Computed values

| compound | space group | case | functional | remark | result | observed |
|---|---|---|---|---|---|---|
| Ga2AlAsSb2 | Cm | - | r2SCAN | - | computed widest gap in the density of states around E_F 0.673 eV; computed ε(lowest unoccupied) − ε(highest occupied) 0.673 eV | - |
| K5AuO2Te | P4/mmm | Pb substituting for Au, 1 in 4 | PBE0 | - | computed widest gap in the density of states around E_F 1.767 eV; computed ε(lowest unoccupied) − ε(highest occupied) 1.767 eV; net spin magnetisation per cell 1 Bohr magnetons; maximum local spin moment 0.064 Bohr magnetons | - |
| CsRb2Au3As2 | R-3m | neutral antisite Cs on the Rb sublattice (Cs_Rb), simulation box of 32 atoms | DD-RSH-CAM | - | computed widest gap in the density of states around E_F 2.125 eV; computed ε(lowest unoccupied) − ε(highest occupied) 2.125 eV | - |
| LiSnBr3 | R3c | - | HSE06+SOC | - | computed widest gap in the density of states around E_F 3.807 eV; computed ε(lowest unoccupied) − ε(highest occupied) 3.807 eV | - |
| TlBr2I | C2/m | - | HSE06 | - | computed widest gap in the density of states around E_F 2.396 eV; computed ε(lowest unoccupied) − ε(highest occupied) 2.396 eV | - |
| HgZnTe2 | P1 | neutral Te vacancy (V_Te) (site 5 of 6), simulation box of 24 atoms | PBE0-1/3 | - | computed widest gap in the density of states around E_F 2.460 eV; computed ε(lowest unoccupied) − ε(highest occupied) 2.460 eV | - |
| CdZn5S6 | R3 | S-site Br (Br_S) (site 4 of 4), 1-in-12 replacement | r2SCAN | - | computed widest gap in the density of states around E_F 2.284 eV; computed ε(lowest unoccupied) − ε(highest occupied) 0.000 eV | - |
| Ge2N2O | Cmc21 | Ge-site Si (Si_Ge), 1-in-16 replacement | DD-r2SCANH | - | computed widest gap in the density of states around E_F 5.693 eV; computed ε(lowest unoccupied) − ε(highest occupied) 5.693 eV | - |
| zinc orthosilicate (Zn2SiO4) | I-42d | - | vdW-DF2 | - | computed widest gap in the density of states around E_F 3.113 eV; computed ε(lowest unoccupied) − ε(highest occupied) 3.113 eV | Zn2SiO4 (willemite, R-3): band gap 5.4 eV |
| MnIn2GeO6 | R3 | - | HISS | doubtful | computed widest gap in the density of states around E_F 2.887 eV | - |
| KMo2O2Cl7 | C2/c | - | PBEsol0 | - | computed widest gap in the density of states around E_F 3.273 eV; computed ε(lowest unoccupied) − ε(highest occupied) 3.273 eV; maximum local spin moment 0.454 Bohr magnetons | - |
| Sr2PbO4-type dicadmium stannate | - | Sn-site Mo (Mo_Sn), 1-in-4 replacement | PBEsol | doubtful: the moment doesn't fit the electron count, so bands are partly filled on this k-mesh | computed widest gap in the density of states around E_F 0.844 eV; computed ε(lowest unoccupied) − ε(highest occupied) 0.000 eV | - |
| Fr2RbLuF6 | Fm-3m | Cl substituting for F, 1 in 18 | PBEsol | - | computed widest gap in the density of states around E_F 4.961 eV; computed ε(lowest unoccupied) − ε(highest occupied) 4.961 eV | - |
| LiZrNiIn | F-43m | - | HSE06 | - | computed widest gap in the density of states around E_F 0.832 eV; computed ε(lowest unoccupied) − ε(highest occupied) 0.832 eV | - |
| lanthanum sulfofluoride (LaSF) | Pnma | - | DSH | - | computed widest gap in the density of states around E_F 4.786 eV; computed ε(lowest unoccupied) − ε(highest occupied) 4.786 eV | LaSF (P4/nmm): band gap 2.71 eV (powder, diffuse reflectance) |
| stannite Cu2CdGeTe4 | - | - | r2SCAN+D3(BJ)-ATM+SOC | - | computed widest gap in the density of states around E_F 0.449 eV; computed ε(lowest unoccupied) − ε(highest occupied) 0.017 eV | - |
| high-temperature hexagonal barium aluminum oxide | - | O-site As (As_O) (5-fold site), 3.12% As substitution | r2SCAN | - | computed widest gap in the density of states around E_F 2.525 eV; computed ε(lowest unoccupied) − ε(highest occupied) 0.997 eV | BaAl2O4 (P63): optical gap 6.5 eV (roughly, at 10 K, by ultraviolet excitation spectroscopy, on a powder) |
| titanium disulphide (TiS2) | - | Ti-site Zr (Zr_Ti) in a sheet, 1-in-12 replacement | HSE06 | - | computed widest gap in the density of states around E_F 0.619 eV; computed ε(lowest unoccupied) − ε(highest occupied) 0.619 eV | - |
| Sb2Se2Te | R-3m | - | PBE0 | - | computed widest gap in the density of states around E_F 1.393 eV; computed ε(lowest unoccupied) − ε(highest occupied) 1.393 eV | - |
| β-silver aluminium oxide | - | Al-site Nb (Nb_Al), 1-in-8 replacement | revTPSS | - | computed widest gap in the density of states around E_F 0.799 eV; computed ε(lowest unoccupied) − ε(highest occupied) 0.799 eV | undoped AgAlO2 (Pna21): band gap 2.83 eV |
| HfSn2PtS8 | C2/m | - | HSE06 | - | computed widest gap in the density of states around E_F 1.591 eV; computed ε(lowest unoccupied) − ε(highest occupied) 1.591 eV | - |
| Ga2GeO5 | Pnnm | Be substituting for Ga (6-fold site), 1 in 8 | PBEsol | - | computed widest gap in the density of states around E_F 2.518 eV; computed ε(lowest unoccupied) − ε(highest occupied) 0.125 eV | - |
| CsSc3Cu2Te6 | C2/m | - | r2SCAN+rVV10 | - | computed widest gap in the density of states around E_F 0.283 eV; computed ε(lowest unoccupied) − ε(highest occupied) 0.283 eV | - |
| alpha-NbO2 | I41/a | neutral O vacancy (site 4 of 4), 48-atom cell | HSE12s | - | computed widest gap in the density of states around E_F 0.911 eV; computed ε(lowest unoccupied) − ε(highest occupied) 0.911 eV | undoped NbO2 (I41/a): band gap 0.88 eV |
| Sr2SnO4 | P42/ncm | - | RS-DDH | - | computed widest gap in the density of states around E_F 5.566 eV; computed ε(lowest unoccupied) − ε(highest occupied) 5.566 eV | Sr2SnO4 (Cmce): optical gap 4.6 eV (roughly, at an unstated temperature, by optical absorption) |
| MgZnS2 | P-4m2 | at a (001) biaxial strain of +1.5% | RS-DDH | - | computed widest gap in the density of states around E_F 4.062 eV; computed ε(lowest unoccupied) − ε(highest occupied) 4.062 eV | - |
| AgNiSO4F | P-1 | - | HSE06 | - | computed widest gap in the density of states around E_F 4.807 eV; computed ε(lowest unoccupied) − ε(highest occupied) 4.807 eV; maximum local spin moment 1.775 Bohr magnetons | - |
| Ba2LaRuO6 | P-1 | Si substituting for Ru, 1 in 4 | HSE06 | not the ground state | computed widest gap in the density of states around E_F 1.114 eV; net spin magnetisation per cell 8 Bohr magnetons; maximum local spin moment 1.857 Bohr magnetons | - |
| ditantalum pentoxide (Ta2O5) | Cmmm | Ta-site Te (Te_Ta), 12.5% Te substitution | r2SCANh | - | computed widest gap in the density of states around E_F 1.567 eV; computed ε(lowest unoccupied) − ε(highest occupied) 0.000 eV | undoped Ta2O5 (phase not stated): band gap 3.9 eV |
| Ag2InGaO4 | P-3m1 | O-site P (P_O) (next to 1 Ag and 3 Ga), 1-in-16 replacement | HSE06 | - | computed widest gap in the density of states around E_F 0.531 eV; computed ε(lowest unoccupied) − ε(highest occupied) 0.000 eV; net spin magnetisation per cell 1 Bohr magnetons; maximum local spin moment 0.302 Bohr magnetons | - |
| Mn3B2O6 | Pnnm | O-site N (N_O) (site 2 of 2), 1-in-24 replacement | HSE06 | not the ground state | computed widest gap in the density of states around E_F 1.941 eV; computed ε(lowest unoccupied) − ε(highest occupied) 1.941 eV; net spin magnetisation per cell 59 Bohr magnetons; maximum local spin moment 4.462 Bohr magnetons | - |
| CsAuZnTe2 | C2/m | Zn-site Hg (Hg_Zn), 1-in-6 replacement | HSE06 | - | computed widest gap in the density of states around E_F 1.846 eV; computed ε(lowest unoccupied) − ε(highest occupied) 1.846 eV | - |